First-principles data

half-Heusler AsLiZn / HSE06 / calculated band gap 1.64 eV [experiment: band gap 1.51 eV (300 K, optical absorption edge)]
half-Heusler HfNiSn (F-43m, No. 216) / GW (G₀W₀@PBE) (remark: doubtful: the step to a band edge, which was taken from another method's bands, may not hold here) / calculated band gap 0.94 eV [experiment: band gap 0.49 eV (roughly, above 200 K, from the activation of conduction, on a single crystal)]
shandite Ni3S2Sn2, +2.4% [0001] uniaxial strain, lateral dimensions fixed / r2SCAN / calculated band gap 0.00 eV [experiment: unstrained Ni3S2Sn2 (R-3m): band gap 0 eV (metallic, no gap)]
As2Rb2Zr (I-42d, No. 122) / HSE06 / calculated band gap 1.55 eV
Be5N4Zn (P63mc, No. 186) / HSE06 / calculated band gap 3.59 eV
B2MoW (I41md, No. 109) / r2SCAN / calculated band gap 0.00 eV
AsKS4Zr3 (P2/m, No. 10) / r2SCAN+rVV10 / calculated band gap 0.00 eV
InP, +2% [111] uniaxial strain, lateral dimensions fixed / LAK / calculated band gap 1.17 eV [experiment: InP (F-43m): band gap 1.3 eV (p-type)]